Crystal & Symmetry & System & Method & Remark & Result & measured \\
\hline
Ca2Nb2O7 & C2/m & - & r²SCAN & - & r2SCAN E$_g$ w/o SOC 4.60 eV & Ca2Nb2O7 (phase not stated): band gap 4.3 eV (powder) \\
C$_{24}$H$_{30}$Dy$_2$O$_{18}$P$_6$ & P$\bar{1}$ & - & r2SCAN+rVV10 & - & ΔE$_f$ -0.9 eV atom⁻¹ & - \\
C24H32N10NiO10 & P-1 & - & r2SCAN+rVV10 shifted to the HSE06 gap & - & absorption threshold for vertical transitions at α = 1 μm⁻¹ 3.48 eV; computed blueshift of the absorption onset from the bandgap 0.03 eV; absorption threshold for vertical transitions at α = 10 μm⁻¹ 4.27 eV; 589 nm absorption coefficient due to k-conserving transitions 0.00 per μm; limiting efficiency of a 0.5-micrometre-thick solar cell based on the direct absorption spectrum 1.1 % & - \\
InNiLa & C2/m & - & r²SCAN & - & volume-normalized absorption cross section of a small nanosphere in water (400–700 nm) 16 μm²/μm³; volume-normalized absorption cross section of a small nanosphere in water (700–1350 nm) 5.4 μm²/μm³ & - \\
Pnma PtGe(011) on Pnma GeSe(100) & - & - & r2SCAN+rVV10 & this method failed a lab check: work of separation & W$_{sep}$ 0.663 J/m² & - \\
AlMg$_4$Sc$_3$ & Immm & - & r²SCAN & metallic, and in good metals electrons carry most of the heat & electronic thermal conductivity κ$_e$ at 300 K estimated using the Wiedemann-Franz law 26 W/m-K; Pugh's ductility index (B/G) 1.61; longitudinal wave velocity 6.30 km s⁻¹; sound velocity v$_T$ (shear mode) 3.67 km s⁻¹; mean sound velocity v$_m$ 4.07 km s⁻¹; θ$_D$ 433 K; minimum lattice contribution to the thermal conductivity 0.97 W/m-K & - \\
crystalline TaWN2 on amorphous HfO2 & - & - & r2SCAN with HSE06 band edges & a learned potential made the glass; doubtful & hole Schottky barrier 3.669 eV & - \\
GeI$_3$ & R$\bar{3}$ & - & HSE06 & - & computed E$_{gap}$ 2.6 eV & - \\
YNbO4 & I41/amd & - & HSE06+BSE & - & binding energy E$_b$ of the lowest-energy direct exciton 1.025 eV; optical gap (lowest bright exciton) 4.846 eV; refractive index n at 589 nm with electron-hole interaction 2.000 & - \\
LaCa$_3$Te$_4$ & I4/mmm & - & r2SCAN+rVV10 & - & electronic density of states at the Fermi level N(E$_F$) 0.29 per eV per atom & - \\
Ge$_3$Se$_7$ & C2 & - & r2SCAN+rVV10 & - & ΔE$_f$ -0.3 eV atom⁻¹ & - \\
SrSn3S4 & Pm & In on Sn's site, site 1b at 0.72 0.5 0.24, in the growth that favours it most & r2SCAN+rVV10 with HSE06 band edges & further charges may be stable & midgap formation energy 0.28 eV & - \\
molybdenum monoarsenide (MoAs) & P$\bar{6}$m2 & - & r²SCAN & - & 4d-projected electron count per Mo site in the occupied bands 5.5; centre of gravity of the occupied Mo 4d states with respect to the Fermi energy -2.99 eV; 4s-projected electron count per As site in the occupied bands 1.5; centre of gravity of the occupied As 4s states with respect to the Fermi energy -12.35 eV; 4p-projected electron count per As site in the occupied bands 3.4; centre of gravity of the occupied As 4p states with respect to the Fermi energy -4.68 eV & - \\
CdMgO$_2$ & R3m & - & r²SCAN & - & wavenumber of the lowest-lying optical phonon at the Brillouin zone centre (negative if imaginary) 87.76 cm-1 & - \\
Ho5Tl3 & P63/mcm & - & r²SCAN & - & unscreened Drude plasma frequency ħω_p 1.77 eV; smallest eigenvalue of the unscreened plasma frequency tensor 1.66 eV; lowest plasmon energy 12.78 eV; solar absorptance at zero transmittance 48 %; fraction of daylight transmitted by a 10-nm-thick film 28 %; hyperbolic bandwidth 0.00 eV & - \\
Bi$_2$In$_2$Pd$_3$ & R$\bar{3}$m & - & r2SCAN+rVV10 & - & centre of gravity of the occupied Bi 6s states with respect to the Fermi energy -10.64 eV; 6p-projected electron count per Bi site in the occupied bands 3.0; centre of gravity of the occupied Bi 6p states with respect to the Fermi energy -2.95 eV & - \\
GaPt$_2$ScSr & I$\bar{4}$m2 & - & r²SCAN & - & unscreened Drude plasma frequency ħω_p 4.01 eV; smallest eigenvalue of the unscreened plasma frequency tensor 3.84 eV; lowest plasmon energy 13.10 eV; solar absorptance at zero transmittance 48 %; fraction of daylight transmitted by a 10-nm-thick film 35 %; hyperbolic bandwidth 0.00 eV & - \\
ZrPtBa$_2$O$_6$ & Fm$\bar{3}$m & Ba on the Pt site (BaPt) & r2SCAN with HSE06 band edges & further charges may be stable & zero-phonon line for electron capture in charge state -1 2.35 eV; lattice reorganization energy λ (e⁻ capture, initial q = -1) 1.20 eV; average phonon energy ⟨ħω⟩ for electron trapping at a defect of charge -1 57 meV; emission maximum assuming radiative electron capture by a center of charge -1 1.15 eV; emission bandwidth at 300 K for electron capture by a center of charge -1 0.69 eV & - \\
CoRhAs2 & P-3m1 & - & r²SCAN & - & mean density of states in a window of roughly ±0.2 eV centred on E$_F$ 0.599 states/eV per atom; mean magnitude of the group velocity on the Fermi surface 5.312 10⁵ m/s; polycrystalline shear modulus in the Voigt-Reuss-Hill approximation 74.01 GPa; Hill Young's modulus E$_H$ 194.7 GPa; structural energy difference relative to the P21/m form 37.47 meV per atom; ν (Hill average) 0.315 & - \\
H$_2$AlI$_5$ & P1 & - & HSE06+BSE & - & binding energy E$_b$ of the lowest-energy direct exciton 1.303 eV; optical gap (lowest bright exciton) 3.600 eV; refractive index n at 589 nm with electron-hole interaction 2.110 & - \\
Sn$_3$CdTe$_4$(110) surface & P4/mmm & 9.3 Å thick film & HISS & doubtful & computed E$_g$ (direct) 0.932 eV & Sn3CdTe4 (rock salt, Fm-3m): optical gap 0.8 eV (film, direct, optical transmittance) \\
AlDy$_2$ & Pnma & - & r²SCAN & - & average interband dielectric loss factor ε″ over the 800–2500 nm band 36 & - \\
LiSi$_2$N$_3$ & Cmc2$_1$ & - & r²SCAN & - & computed E$_{gap}$ 5.8 eV & band gap 6.4 eV (powder) \\
L12 Fe$_3$Ge & - & isolated Nb impurity & r²SCAN & it replaces Fe & enthalpy of solution at saturation 0.84 eV; ΔV 7.8 Å³ per solute atom; magnetic moment of the solute atom -0.2 μB & - \\
CoMnNbTi & P4mm & - & r²SCAN & - & unscreened Drude plasma frequency ħω_p 4.13 eV; lowest plasmon energy 16.55 eV; solar absorptance at zero transmittance 43 %; fraction of daylight transmitted by a 10-nm-thick film 13 %; hyperbolic bandwidth 0.00 eV; average interband dielectric loss factor ε″ over the 800–2500 nm band 23 & - \\
NaYS$_2$(10$\bar{1}$4) on a TaON(111) substrate & - & - & r2SCAN+rVV10 & - & W$_{sep}$ 0.792 J/m²; smallest cross-interface atomic separation 2.26 Å; interface dipole -0.655 eV & - \\
Cu2V2O7 & P-1 & at 300 K & r²SCAN & - & phonon thermal conductivity in the a direction inside one 100 nm grain 2.7 W/m-K; lattice thermal conductivity κ$_L$ of an individual 100 nm crystallite along the b axis 1.8 W/m-K; c-axis lattice thermal conductivity of a single 100 nm grain 2.1 W/m-K & - \\
Ag$_4$Hg$_4$V$_3$O$_{16}$P & C2 & - & HSE06 & - & computed E$_{gap}$ with SO coupling 2.82 eV & - \\
Al$_2$Rh$_3$Mo(110) surface & P4/mmm & 6.1 Å thick film & HSE06 & doubtful: it includes the strain energy of another functional's geometry & γ$_{surf}$ 2.5 J/m² & - \\
MgBa$_2$B$_6$O$_{12}$ & R$\bar{3}$ & Ba monovacancy (VBa), defect formation energy minimized over growth conditions & r2SCAN with HSE06 band edges & - & midgap formation energy 1.38 eV & - \\
PdN$_2$F$_2$ & C2/m & - & r2SCAN and r2SCAN+rVV10 & - & frequency of the highest polar LO mode 547 cm-1 & - \\
RhNiLaAs$_2$ & P4/nmm & - & r²SCAN & - & EFG V$_{zz}$ (La) -2.17 ×10²¹ V/m²; EFG asymmetry (La) 0.28; unsigned quadrupole coupling constant (QCC) of La 10.8 MHz; maximum lanthanum nuclear quadrupole resonance (NQR) frequency 2.30 MHz; EFG V$_{zz}$ (Rh) -3.87 ×10²¹ V/m²; EFG asymmetry (Rh) 0.35 & - \\